Simulation summary

Task: estimate the r2SCAN meta-GGA result for Hf2MoPtSi2 (space group Pmn21, no. 31).
Answer: unit-cell edge length a 3.718 Å, unit cell dimension b 6.741 Å and lattice constant c 7.822 Å

Task: estimate the PBEsol+DMFT result for a neutral Si-on-Al antisite in Fe5Al2Si (space group Fmmm, no. 69) (32-atom supercell).
Answer: largest long-lived d-shell local moment in the paramagnetic state 2.126 Bohr magnetons and max. instantaneous d moment 2.471 Bohr magnetons

Q: What does r2SCAN meta-GGA give for Ag2GaAl3 (space group P21/m)?
A: The DOS at the Fermi level is 0.26 per eV per atom.

Q: What does mBEEF give for Ga3AlN4 (space group Pmm2, no. 25)?
A: The computed E_gap is 2.68 eV.
In the lab, Ga3AlN4 (alloy, P63mc) shows a band gap of 3.95 eV (film, 106 nm, 300 K, spectroscopic ellipsometry).

Task: estimate the r2SCAN+rVV10 result for Nb2NiSe4S2 (space group C2/m).
Answer: Ni-site V_zz -8.36 ×10²¹ V/m², asymmetry parameter of the electric field gradient at Ni 0.16, abs(C_Q) for Ni 32.7 MHz, highest nuclear quadrupole resonance frequency of nickel 16.4 MHz, Nb-site V_zz -3.86 ×10²¹ V/m² and asymmetry parameter of the electric field gradient at Nb 0.82

Q: What does HSEsol give for TiGa7 (space group Fm-3m, no. 225) (+1% equibiaxial strain in (001), other strain components zero)?
A: The density of states within about 0.2 eV of the Fermi energy is 0.472 states/eV per atom, the energy relative to the unstrained structure is 1.914 meV per atom and the mean in-plane normal stress in the tension-positive convention is 1.781 GPa.

Q: What does LDA+SOC give for Ni3Al2Si (space group P4/mmm, no. 123)?
A: The computed E_gap is 0.00 eV.

Task: estimate the r2SCAN meta-GGA result for Ca2PtGaO6 (space group P21/c).
Answer: 5d orbital population per Pt atom (occupied states) 7.4, normalized first moment of the occupied Pt 5d projected density of states about E_F -4.31 eV, 4s orbital population per Ga atom (occupied states) 0.5, normalized first moment of the occupied Ga 4s projected density of states about E_F -6.81 eV, 4p orbital population per Ga atom (occupied states) 0.7 and normalized first moment of the occupied Ga 4p projected density of states about E_F -4.61 eV

Task: estimate the r2SCAN meta-GGA result for In6CN2 (space group C2/m, no. 12) (in the unit cell of Sc6CN2).
Answer: mean nearest-neighbour (NN) spacing 2.302 Å and mean In-site bond distance (CN = 3) 2.324 Å

Task: estimate the r2SCAN with HSE06 band edges result for Cu on In's site in AgCuIn2S4 (space group I-42m) (in the growth that favours it most).
Answer: formation energy in the -2 charge state with the Fermi level at the valence band maximum 2.50 eV

Q: What does r2SCAN+U give for K2U(PO4)2 (space group P-3, no. 147)?
A: The hull distance is 0.0 meV per atom and the D_calc is 3.80 g cm⁻³.

Task: estimate the r2SCAN+rVV10 result for Ag2AuSiSe4 (space group I-42m, no. 121).
Answer: 450 nm reflectance 25 %, 550 nm reflectance 26 %, 633 nm reflectance 22 % and 650 nm reflectance 21 %

Q: What does r2SCAN+U give for LiVO(PO4) (space group Pnma) (at 600 K)?
A: The median mean free path (MFP) of heat-conducting phonons is 4.3 nm, the thermal-conductivity-weighted median phonon group velocity is 3.7 km/s and the median relaxation time of heat-carrying phonons is 1.3 ps.

Task: estimate the r2SCAN+rVV10 result for In7AlP8 (space group F-43m, no. 216).
Answer: specific heat c at T = 300 K 0.332 kJ/(kg K)

Q: What does HSE06 hybrid DFT give for a randomly substituted solid solution of Mo(Se1−xTex)2 (x = 0.0605) (space group R3m, no. 160)?
A: The computed band gap including spin-orbit coupling is 1.39 eV, the computed minimum direct energy gap is 1.86 eV and the computed E_g bowing factor is -0.12 eV.

Q: What does r2SCAN+rVV10 give for BiHgN (space group P-1, no. 2)?
A: The computed band gap including spin-orbit coupling is 0.00 eV.

Q: What does DFT (PBEsol) give for LaAl2Si2 (space group P-3m1, no. 164) (ε_biax = +2% in the (0001) plane) (remark: without LO-TO splitting)?
A: The maximum zone-center phonon frequency (no LO-TO splitting) is 347 cm^-1.

Q: What does r2SCAN+rVV10 give for Ta3NbS8 (space group R-3m, no. 166)?
A: The layer thickness z_max − z_min from atomic coordinates is 3.04 Å, the monolayer strain on release from the crystal is 0.2 %, the bulk interlayer spacing is 6.09 Å and the closest atomic contact between neighboring layers is 3.60 Å.

Q: What does r2SCAN meta-GGA give for SrCu3Al5 (space group Cmcm)?
A: The maximum ρλ over the transport axes is 23.6 ×10⁻¹⁶ Ω m².

Q: What does r2SCAN+SOC give for Y3Pd2Si3 (space group Cmcm, no. 63) (remark: The undoped crystal's own electrons and holes change the coefficient by 10 μV/K or more up to 10²¹ per cm³ at 300 K, up to 10²¹ at 600 K and up to 10²¹ at 900 K, and the second set's often at heavier doping and lower temperature too. Those values hang on the overlap, and on giving electrons and holes the same relaxation time. HSE06 gives these bands no gap)?
A: The thermopower S (undoped, a direction, 600 K) is 20 μV/K, the thermopower S (undoped, a direction, 900 K) is 30 μV/K, the b-axis Seebeck coefficient α_b (undoped, T = 300 K) is -1 μV/K, the b-axis Seebeck coefficient α_b (undoped, T = 600 K) is 1 μV/K and the b-axis Seebeck coefficient α_b (undoped, T = 900 K) is 3 μV/K.

Task: estimate the r2SCAN+rVV10 result for C11H20Cl3NO3 (space group P21, no. 4).
Answer: m_e* 41.00 m_e

Q: What does r2SCAN+rVV10 give for InBrF2 (space group C2/m, no. 12)?
A: The m_e* at 9° from [101] is 0.36 m_e, the conduction-band effective mass along b is 0.43 m_e and the m_e* at 11° from [10−1] is 0.65 m_e.

Task: estimate the r2SCAN+rVV10 result for BiInS (space group C2/m, no. 12).
Answer: valence band DOS mass 1.7 m_e, effective density of states for holes at T = 300 K 5.3e+19 per cm³ and energy separation between the two highest valence bands 0.15 eV

Q: What does r2SCAN+rVV10 with HSE06 band edges give for an Y2BiO2(101) contact to argon(100) (remark: this method failed a lab check: a barrier's change between two metals on one substrate)?
A: The Schottky barrier height for electrons is 2.77 eV and the Schottky barrier height for holes is 7.64 eV.